Computed values

According to r2SCAN + SOC, holes in PbC10N2H8Br2 (space group C2/m) has a maximum S²σ/τ at 900 K of 13 ×10¹⁰ W/(m K² s).
According to r2SCAN meta-GGA, FeCo2Al4 (space group I4/mmm) has an electronic density of states at the Fermi level N(EF) of 0.22 per eV per atom.
At the r2SCAN meta-GGA level, Y3Co3Al (space group Cmcm) shows a stiffness coefficient c11 of 138 GPa, a stiffness coefficient c12 of 61.4 GPa, a stiffness coefficient c13 of 59.9 GPa, a stiffness coefficient c22 of 99.5 GPa, a stiffness coefficient c23 of 63.6 GPa and a stiffness coefficient c33 of 126 GPa.
At the r2SCAN meta-GGA level, SrLaAlO4 (space group I4mm) shows a strontium phonon band centre of 161 cm⁻¹, a lanthanum phonon band centre of 143 cm⁻¹, an aluminum phonon band centre of 411 cm⁻¹ and an oxygen phonon band centre of 403 cm⁻¹.
At the PET-OMAD-S (machine-learned potential) level, Li3Sr3P2Sb (space group P-62m) shows a C44 of 38.20 GPa, a VRH Poisson's ratio of 0.200, a polycrystalline longitudinal elastic wave velocity vl of 4.659 km s⁻¹, a polycrystalline transverse sound velocity of 2.854 km s⁻¹ and a θD^el of 329.3 K.
At the r2SCAN meta-GGA level, the (110) surface of YGe3 (space group Cmcm) (ending in Y over Ge) shows a Δz of surface Y (positive away from the slab center) of -0.22 Å.
According to r2SCAN+rVV10, PdTaF6 (space group C2/m) has a magnetic moment of 0.00 μB per atom.
According to r2SCAN+rVV10 with HSE06 band edges, Ga vacancy in InGa2Te3 (space group C2/m) (site 4i at 0.24 0 0.29) (remark: further charges may be stable) has a 0–0 transition energy for hole capture starting from charge state -2 of 1.42 eV, a relaxation energy for hole capture in charge state -2 of 0.39 eV, an average phonon energy for hole capture in charge state -2 of 9 meV, a Huang–Rhys factor (lower bound) for hole capture in the -2 charge state of 43.9, a classical hole capture barrier (q = -2) of 0.68 eV and a luminescence band maximum for radiative capture of a hole by the defect with charge -2 of 1.03 eV.
At the r2SCAN+rVV10 shifted to the HSE06 gap level, Hg3PuTe2F6 (space group C2/m) shows a calculated excess of the optical onset over the energy gap of 0.40 eV, a direct absorption onset at α = 10 μm⁻¹ of 3.45 eV, an optical absorption coefficient for vertical transitions at a wavelength of 589 nm of 0.00 per μm and a limiting efficiency of a 0.5-micrometre-thick solar cell based on the direct absorption spectrum of 7.7 %.
According to r2SCAN meta-GGA, Pd3Pt9Al4 (space group Amm2) has an E_f of -0.72 eV/atom.
At the HSE06 hybrid DFT level, ZrTiSi4(BH4)8F16 (space group C222) shows a calculated band-gap energy of 5.50 eV.
At the r2SCAN and HSE06 level, MnSiN2 (space group Pna21) (remark: signs depend on the cell's orientation) shows a piezoelectric matrix element e15 (stress-charge form) of -0.31 C m⁻², a piezoelectric matrix element e24 (stress-charge form) of -0.23 C m⁻², a piezoelectric matrix element e31 (stress-charge form) of -0.42 C m⁻², a piezoelectric matrix element e32 (stress-charge form) of -0.54 C m⁻² and a piezoelectric matrix element e33 (stress-charge form) of 0.69 C m⁻².
At the r2SCAN meta-GGA level, La2MgAlO6 (space group R-3) shows a N_5d(EF) of La in states/(eV·La atom) of 0.051, a N_4f(EF) of La in states/(eV·La atom) of 0.019, a N_3p(EF) of Al in states/(eV·Al atom) of 0.008 and a N_2p(EF) of O in states/(eV·O atom) of 0.57.
According to r2SCAN meta-GGA, YRuRh (space group Imma) has an electronic density of states at the Fermi level N(EF) of 0.74 per eV per atom.
At the r2SCAN+rVV10 level, LiBr·H2O (space group Pmma) shows a formation energy relative to the convex hull of 0.0 meV/atom, a cohesive energy Ec of 3.49 eV/atom and a density of 2.79 g/cm^3. In the lab, LiBr(H2O) (phase not stated) shows a density of 2.51 g/cm³.
At the r2SCAN+U level, K2GaNp3O12 (space group P-1) shows a formation energy relative to the convex hull of 91 meV/atom and a density of 5.60 g/cm^3.
At the r2SCAN meta-GGA level, Sr6Ge2N (space group P21/c) shows a stiffness coefficient c11 of 52.2 GPa, a stiffness coefficient c12 of 17.7 GPa, a stiffness coefficient c13 of 17.1 GPa, a stiffness coefficient c22 of 32.9 GPa, a stiffness coefficient c23 of 15.6 GPa and a stiffness coefficient c33 of 54.3 GPa.
According to r2SCAN meta-GGA, Y4ON3 (space group Pm-3m) has a principal EFG component Vzz at the O site of 0.00 ×10²¹ V/m², a principal EFG component Vzz at the N site of -0.63 ×10²¹ V/m², an asymmetry parameter of the electric field gradient at N of 0.00, a modulus of the nitrogen nuclear quadrupole coupling e²Qq/h of 0.312 MHz and a highest N NQR frequency of 0.234 MHz.
According to HSE06 hybrid DFT, CuCr4O12 (space group C2) has a largest sphere-integrated Cu moment magnitude of 0.76 μ_B, a largest sphere-integrated Cr moment magnitude of 0.73 μ_B and a largest sphere-integrated O moment magnitude of 0.11 μ_B.
According to r2SCAN meta-GGA, Y3Pd2Zn7 (space group R-3m) has a N_4d(EF) of Y in states/(eV·Y atom) of 1.14, a N_4d(EF) of Pd in states/(eV·Pd atom) of 0.22 and a N_3d(EF) of Zn in states/(eV·Zn atom) of 0.013.
According to r2SCAN meta-GGA, LiBaZr2F11 (space group I4/m) (remark: without LO-TO splitting) has a top zone-centre optical mode of 586 cm⁻¹.
At the PET-MAD-S 1.6+D3(BJ) (machine-learned potential) level, C5H4N2O3S2 (space group P-1) (at 1 GPa) shows a cell volume per atom of 10.3 A^3/atom. Measurements on C5H4N2O3S2 (P-1) at ambient pressure find a volume of 11.38 Å³/atom (293 K, diffraction).
According to HSE06 hybrid DFT, VCoSi (space group F-43m) has a calculated band-gap energy of 1.52 eV.
At the r2SCAN+rVV10 level, a cubic AlAs(111)A/rhombohedral Bi2Se3(0001) junction shows a work of separation per unit area of 0.748 J m-2, a shortest nearest-neighbour distance across the interface of 2.38 Å and an interface dipole potential of -0.474 eV.
According to HSE06 hybrid DFT, Ba2BiInO6 (space group Pn-3) has a calculated Eg (direct) of 1.12 eV, a calculated energy gap including spin-orbit interaction of 1.12 eV and a calculated SOC-corrected minimum direct gap of 1.12 eV.
According to r2SCAN+rVV10 with HSE06 band edges, an orthorhombic ZrPtGe(100)/cubic CaO(100) Schottky contact (remark: this method failed a lab check: a barrier's change between two metals on one substrate) has a Schottky barrier Φn of 0.723 eV and a Schottky barrier Φp of 4.59 eV.
At the r2SCAN meta-GGA level, La3Au3Bi4 (space group I-43d) shows an E_f of -0.94 eV/atom.
According to HSE06 hybrid DFT, SiGe (space group P-3m1) (-1.5% isotropic strain within the (0001) plane) has a cell volume per atom of 20.8 A^3/atom.
At the r2SCAN+rVV10 level, Ba3Sr3As2P4 (space group P-62m) shows a mean net atomic charge of Ba from Bader analysis of 1.31 e, a mean net atomic charge of Sr from Bader analysis of 1.40 e, a mean net atomic charge of As from Bader analysis of -1.34 e and a mean net atomic charge of P from Bader analysis of -1.36 e.
According to r2SCAN meta-GGA, a LaNiZn(11-21) slab (space group P-62m) (terminated by 2 Ni over 2 La) has a vacuum work function of 2.85 eV.
At the optB86b-vdW level, TaRhPtZn (space group I-4m2) shows a cell volume per atom of 14.9 A^3/atom.
At the RPBE level, B1 NaBr shows a high-frequency dielectric constant ε∞ of 2.68. As measured, it has an electronic permittivity of 2.62 (square of refractive index, labelled sodium D line).